crystal; space group; case; experiment; functional; remark; result
4H-SiC covered by amorphous Ta0.8La0.2O2.3; -; -; -; r²SCAN with hybrid band edges; "a learned potential made the glass; this method failed a lab check: barrier for electrons"; conduction band offset Ec(Ta0.8La0.2O2.3) − Ec(4H-SiC) 0.462 eV
Nb2Ga3; Fdd2; -; -; r²SCAN; -; "G-modulus 80 GPa; elastic modulus 205 GPa"
La2Rh; R-3m; -0.8% biaxial strain in the (0001) plane; -; r²SCAN; -; "unit-cell parameter a 4.213 angstrom; c 18.84 angstrom; density ρ 6.550 g/cm³; mean nearest-neighbor separation 2.867 angstrom; shortest Rh–X distance (X in the first shell) 2.867 angstrom; distance from Rh to its farthest first-shell neighbor 2.867 angstrom"
Sn3As4; C2/m; -; -; r²SCAN+rVV10; -; "position of the reflectivity dip 530 nm; reflectivity at the dip 53 %"
Pr5GeSi2; I4/mcm; (001) surface, ending in 2 Pr over PrSi2; -; r²SCAN; -; work function Φ 3.0 eV
MgPdF6; R-3; -; volume = 12.06 Å³/atom (diffraction); r²SCAN+rVV10; -; cell volume per atom 12 Å3/atom
LaFe2Ga2C; P4/mmm; -; -; r²SCAN; -; "G-modulus 80.7 GPa; elastic modulus 197 GPa; ν 0.22; density ρ 7.28 g/cm³; bulk modulus B 116 GPa; universal elastic anisotropy index 0.06"
Cu2HgSiTe3Se; Cm; electrons; -; r²SCAN with spin–orbit coupling; The undoped crystal's own electrons and holes change the coefficient by 10 μV/K or more up to 10¹⁸ per cm³ at 300 K, up to 10¹⁹ at 600 K and up to 10¹⁹ at 900 K, and the second set's often at heavier doping and lower temperature too. Those values hang on the gap, and on giving electrons and holes the same relaxation time. r2SCAN usually makes a gap too narrow. HSE06 gives these bands a gap of 0.59 eV; "thermoelectric power at 300 K and a carrier density of 1e+18 cm⁻³ -144 μV K⁻¹; thermoelectric power at 300 K and a carrier density of 1e+19 cm⁻³ -107 μV K⁻¹; thermoelectric power at 300 K and a carrier density of 1e+20 cm⁻³ -41 μV K⁻¹"
Al3NP2; C222; -; -; r²SCAN; -; "frequency of the lowest Γ-point optical mode (negative values denote imaginary frequencies) 150.7 1/cm; mean κ_lat (T = 300 K) 42.47 W/mK; average lattice thermal conductivity of the isotopically pure crystal at 300 K 42.47 W/mK"
Mn3Cr3Te2O16; P1; -; -; r²SCAN+U shifted to the HSE06 gap; -; "computed absorption onset relative to the band gap 0.22 eV; photon energy at which the direct absorption coefficient reaches 10 μm⁻¹ 2.89 eV; α_direct at λ = 589 nm 6.9 per μm; ideal solar conversion efficiency of a 0.5 micron thick PV cell without phonon-assisted absorption 23.2 %"
CrB-type ZrSi (010) surface; -; terminated by Si over Zr; -; r²SCAN; -; surface energy σ 1.8 J/m^2
AuAl5Te8; P-42m; -; -; HSE06; -; computed energy band gap 1.5 eV